DFT results

Crystal & Space group & System & Functional & Remark & Result & experiment \\
\hline
HfNa$_2$O$_6$W & R-3 & - & r²SCAN & - & quadrupole coupling size (O) 1.08 MHz; highest NQR line (O) 0.317 MHz & - \\
KCu(CO3)F & Pmc21 & - & r²SCAN & - & percent change of axes for 1 percent of volume (a) 0.21; percent change of axes for 1 percent of volume (b) 0.56; percent change of axes for 1 percent of volume (c) 0.23 & - \\
tetragonal BaTiO$_3$(100)/tetragonal ThOS(001) & - & - & r2SCAN+rVV10 & - & work of separation 0.862 J/m²; shortest distance across 2.60 Å & - \\
AsRh$_2$SbTi$_2$ & Pm & Ti-site vacancy ($\mathrm{V_{Ti}}$), 1b position, fractional coordinates 0.63, 0.5, 0.88, optimal growth conditions for forming the defect & r2SCAN with HSE06 band edges & further charges may be stable & formation energy with Fermi level in mid gap 1.25 eV & - \\
O$_7$P$_2$PbRb$_2$ & C2/c & - & r²SCAN & - & electron mass (at 6° from the normal to the bc plane) 0.85 m_e; electron mass (along b) 1.1 m_e; electron mass (at 6° from c) 3.3 m_e & - \\
Al$_2$Au$_8$Cr & C2/m & - & r²SCAN & - & states at Fermi level with spin-orbit coupling 0.30 per eV per atom & - \\
AuGe$_2$PtSc$_2$ & P3m1 & - & r²SCAN & - & mean interband ε2 from 800 to 2500 nm 13 & - \\
AuNTiZr & Cmcm & - & r²SCAN & metallic, and in good metals electrons carry most of the heat & bulk over shear modulus 2.36; longitudinal sound speed 5.42 km/s; transverse sound speed 2.82 km/s; mean sound speed 3.16 km/s; Debye temperature 384 K; minimum lattice thermal conductivity 1.0 W/(m K) & - \\
Co$_6$NiPt & Fm-3m & - & r²SCAN & - & largest atomic moment 2.06 μB; magnetisation 1.61 T; size of the spin polarisation at Fermi level 61 %; lead of parallel spins over the best other order 134 meV per magnetic atom & - \\
K$_3$S$_4$Sb & Cmc2$_1$ & - & r2SCAN+rVV10 & the highest polar mode's & TO phonon at Γ 374 cm⁻¹ & - \\
Yb2P2O7 & C2/m & - & r²SCAN & - & energy above hull 122 meV/atom; cohesive energy 5.68 eV/atom; density 5.89 g/cm³; formation energy with spin-orbit coupling -2.866 eV/atom & - \\
MnSi$_2$W$_4$ & P2$_1$ & - & r²SCAN & the magnetic order is undecided & largest atomic moment 2.82 μB; magnetisation 0.10 T; size of the spin polarisation at Fermi level 2 %; lead of parallel spins over the best other order -9 meV per magnetic atom & - \\
Cd$_2$O$_4$Si & I4/mmm & - & r²SCAN & - & density 7.21 g/cm³; energy above competing phases 255 meV/atom; cohesive energy 4.41 eV/atom & - \\
monoclinic LaVO$_4$(010)/orthorhombic InI(111) & - & - & r2SCAN+rVV10 & - & work of separation 0.565 J/m²; shortest distance across 2.39 Å; interface dipole -0.421 eV & - \\
Cs2Se & Fdd2 & (010) surface, 19.2 Å film & r²SCAN & - & surface ionization energy 2.7 eV & - \\
wurtz-kesterite Ag$_2$S$_4$SiZn & - & S-site vacancy ($\mathrm{V_{S}}$), 2a position (0.82, 0.34, 0.72), optimal growth conditions for forming this defect & r2SCAN with HSE06 band edges & further charges may be stable & formation energy with Fermi level at valence band top (charge +2) 0.11 eV; formation energy with Fermi level at valence band top (charge +1) 1.40 eV; formation energy with Fermi level at valence band top (charge 0) 1.94 eV & - \\
monoclinic CLi$_2$O$_3$ & - & - & r2SCANh & - & lattice constant a 8.291 Å; lattice constant b 4.959 Å; lattice constant c 6.122 Å; cell angle β 114.13 degrees & a = 8.345, b = 4.975, c = 6.16 Å (4 K, neutron powder diffraction, on the paper's own axes) \\
Hf3CoSi3 & C2/m & (100) surface & r²SCAN & - & surface energy 2.3 J/m2 & - \\
BrF$_4$K & I4/mcm & holes in the valence band & r2SCAN + SOC & The holes are so heavy that they may hop rather than move in bands, which the calculation assumes & Seebeck coefficient at 300 K (doping 1e+18 per cm³) 850 μV/K; Seebeck coefficient at 300 K (doping 1e+19 per cm³) 651 μV/K; Seebeck coefficient at 300 K (doping 1e+20 per cm³) 452 μV/K; Seebeck coefficient at 300 K (doping 1e+21 per cm³) 250 μV/K & - \\
Ba$_3$InO$_9$Pt$_2$ & P6$_3$/mmc & - & r²SCAN & - & formation energy -1.9 eV/atom & - \\
HfIN & R-3m & negative charge carriers (e⁻) & r2SCAN + SOC & The undoped crystal's own electrons and holes change the coefficient by 10 μV/K or more up to 10¹⁹ per cm³ at 900 K, and the second set's often at heavier doping and lower temperature too. Those values hang on the gap, and on giving electrons and holes the same relaxation time. r2SCAN usually makes a gap too narrow. HSE06 gives these bands a gap of 1.32 eV & Seebeck coefficient at 900 K (doping 1e+18 per cm³) -244 μV/K; Seebeck coefficient at 900 K (doping 1e+19 per cm³) -475 μV/K; Seebeck coefficient at 900 K (doping 1e+20 per cm³) -289 μV/K; Seebeck coefficient at 900 K (doping 1e+21 per cm³) -97 μV/K & - \\
Br$_2$InRb & R-3m & - & AFQMC on cohesion (with the RPA's size correction) & - & cohesive energy by AFQMC 2.94 eV per atom; share of the cohesive energy that comes from correlation 34 % & - \\
(102) Cr$_2$W surface & I4/mmm & - & r²SCAN & - & work function 4.5 eV & - \\
NaNbS$_2$ & P6$_3$/mmc & - & r²SCAN & - & mean on site force constant (Na) 50 N/m; mean on site force constant (Nb) 308 N/m; mean on site force constant (S) 172 N/m & - \\
PdSe$_2$ & P2$_1$/c & Br-on-Se substitution ($\mathrm{Br_{Se}}$) & HSE06 & further charges may be stable & transition level above valence band (0/-1) 0.75 eV; transition level below conduction band (0/-1) 0.29 eV & - \\
M-O$_4$SmTa & - & - & r²SCAN & - & mean electron effective mass 1.30 m_e & - \\
(210) Al$_{12}$BaCsLaLi$_4$N$_{16}$Sr surface & I-4 & - & r²SCAN & - & surface ionization energy 3.0 eV & - \\
MgO$_6$W$_2$ & P-31m & - & HSE06 & - & calculated band gap 0.0 eV & - \\
α-quartz O$_2$Si & P3$_2$21 & Sn-on-Si substitution next to a C-on-Si substitution ($\mathrm{Sn_{Si}}$–$\mathrm{C_{Si}}$) & PBE0 & the host may rearrange around C_Si–Sn_Si(-1) & transition level above valence band (0/-1) 6.23 eV & - \\
Se-Ge-As glass (35 at.% Ge and 24 at.% As, balance Se) & - & - & r2SCAN+rVV10 & a learned potential made the glass & density 4.645 g/cm³; Young's modulus 26.831 GPa; mean coordination 2.947; mean bond length 2.442 Å; formation energy -0.079 eV/atom & - \\
amorphous Si79Ca21 oxynitride with 32% N & - & - & r2SCAN+rVV10 & a learned potential made the glass; this method failed its lab check; its conductivities tend to be low & Allen-Feldman thermal conductivity (100 K) 0.432 W/(m K); Allen-Feldman thermal conductivity (150 K) 0.627 W/(m K); Allen-Feldman thermal conductivity (200 K) 0.766 W/(m K); Allen-Feldman thermal conductivity (250 K) 0.867 W/(m K); Allen-Feldman thermal conductivity (400 K) 1.04 W/(m K); Allen-Feldman thermal conductivity (500 K) 1.11 W/(m K) & - \\
La$_2$Zn & C2/m & - & r²SCAN & - & interband ε2 (0.5 eV) 110; interband ε2 (0.75 eV) 79; interband ε2 (1 eV) 56; interband ε2 (1.25 eV) 43; interband ε2 (1.5 eV) 32; interband ε2 (2 eV) 23 & - \\